At the r²SCAN level, Cr2Mn4Zn3C3 in C2/c, No. 15 shows a net spin moment of 0.00 μB per atom.
At the HSE06 level, FeMoCl6 in P-31c, No. 163 shows a maximum magnitude of the atomic-sphere moment μ(Fe) of 4.08 μ_B and a maximum magnitude of the atomic-sphere moment μ(Mo) of 2.06 μ_B.
At the PBEsol level, Zr3ScAu4 in I4mm, No. 107 (remark: without LO-TO splitting) shows a highest phonon wavenumber at q = 0 (without LO–TO splitting) of 237 1/cm.
According to r2SCAN+U, NaInUCl6 in P-31c, No. 163 has a Cl 3p orbital occupancy per atom of 5.4 and a barycentre of the filled part of the Cl 3p band referenced to the valence band edge Ev of -2.81 eV.
At the r²SCAN level, the (0001) surface plane of Y2Ni12As7 in P-6, No. 174 (terminated by YNi6As4 over YNi6As3 and, on the other side, terminated by YNi6As3 over YNi6As4) shows an averaged surface energy E_surf of 1.36 J/m2 and an azimuthally averaged mean surface stress (tensile > 0) of 1.6 N/m.
According to HSE06, BiP3O9 in C2221, No. 20 has a theoretical minimum direct energy gap of 6.52 eV, a theoretical band gap including spin-orbit coupling of 5.32 eV and a theoretical spin-orbit-corrected direct band-gap energy of 5.32 eV.
At the r2SCAN+U level, BaMnF4 in I4/mcm, No. 140 shows a V/N of 16.9 A^3/atom. As measured, BaMnF4 (Cmc21) has a volume of 15.93 Å³/atom (255 K, diffraction).
At the r²SCAN level, V6MnCo in P4/mmm, No. 123 shows a bulk modulus of 161 GPa.
According to HSE06, the (0 1 0) surface plane of HgCdSe2 in Pmn21, No. 31 (terminated by HgSe over HgSe, from the bulk band edges) has a surface IP of 5.94 eV.
According to PBEsol, Co8Rh3 in C2/m has a net spin moment of 1.36 μB per atom.
According to MVS, USbTe in I4/mmm, No. 139 has a net spin moment of 0.92 μB per atom. In experiments on USbTe (P4/nmm), the saturation moment per atom is 0.6433 μB (2 K, vibrating-sample magnetometry).
At the r2SCAN+rVV10 level, amorphous Ge0.44Si0.23Te0.2Se0.13 (remark: a learned potential made the glass; this method failed its lab check; its conductivities tend to be low) shows a thermal conductivity at 600 K from Allen-Feldman theory of 0.215 W m⁻¹ K⁻¹.
According to r2SCAN+rVV10, a P-43m Cu3VS4(100)/I4/mmm CaO2(001) stack has a shortest interatomic distance across the interface of 2.00 Å.
According to r²SCAN, Ca2PtH4 in Pmmn, No. 59 has a mean atoms-in-molecules (AIM) basin volume for Ca of 14.1 Å^3, a mean atoms-in-molecules (AIM) basin volume for Pt of 31.5 Å^3 and a mean atoms-in-molecules (AIM) basin volume for H of 8.7 Å^3.
According to r2SCAN+U, Gd2V2O7 in P-1, No. 2 has an average electron effective mass of 8.40 m_0.
At the HSE06 level, Cd on the Al site in NiAs-type AlAs in P63/mmc, No. 194 (1 in 24) shows a DOS within ~0.4 eV of EF of 0.207 states/eV per atom.
At the r²SCAN level, Li6UTi2N6 in P-31m, No. 162 shows a plasma frequency ωp of 0.55 eV, a vF,rms of 1.21 ×10⁵ m/s, an interconnect figure of merit ρλ of 236 ×10⁻¹⁶ Ω m², a lowest free-carrier plasma energy of 0.06 eV, a plasma frequency along the direction where it is highest of 0.67 eV and a resistivity–mean free path product along the best axis of 159 ×10⁻¹⁶ Ω m².
According to r2SCAN+rVV10, Sr5Ga2Bi6 in Pbam has a mean atoms-in-molecules (AIM) basin volume for Sr of 21.3 Å^3, a mean atoms-in-molecules (AIM) basin volume for Ga of 23.9 Å^3 and a mean atoms-in-molecules (AIM) basin volume for Bi of 48.7 Å^3.
According to r²SCAN, HfTiMn in Imma, No. 74 has a reflectance at a wavelength of 450 nm of 50 %, a reflectance at a wavelength of 550 nm of 58 %, a reflectance at a wavelength of 633 nm of 56 % and a reflectance at a wavelength of 650 nm of 56 %.
According to r²SCAN, Y2ScGaO in P4/mmm, No. 123 has a G of 56.2 GPa, a Young's modulus of 141 GPa, a lateral contraction ratio ν of 0.25, a volumetric mass density of 5.32 g cm⁻³, a bulk modulus B of 95.0 GPa and a universal anisotropy factor AU of 0.26.
According to r2SCAN+rVV10 with HSE06 band edges, CdZnSe2 in Cm has a Fermi-level limit for hole doping measured upward from the top of the valence band of -0.36 eV and an n-type Fermi-level limit below the conduction band edge of -0.50 eV.
According to r²SCAN, Si3As4 in P21/m, No. 11 has a ΔEf of -0.07 eV/atom.
At the r2SCAN+rVV10 level, a substitutionally disordered alloy of GeS1.25Se0.75 in Fdd2, No. 43 shows a heat of mixing of 3.1 meV per atom, a mixing enthalpy interaction parameter of 0.020 eV per shared site, a volumetric mass density of 3.55 g cm⁻³ and a volume in excess of the Vegard's law prediction of 0.2 %.
According to PBEsol+SOC, Ru5Co4Ni in P4/m, No. 83 (remark: doubtful) has a net spin moment of 0.34 μB per atom.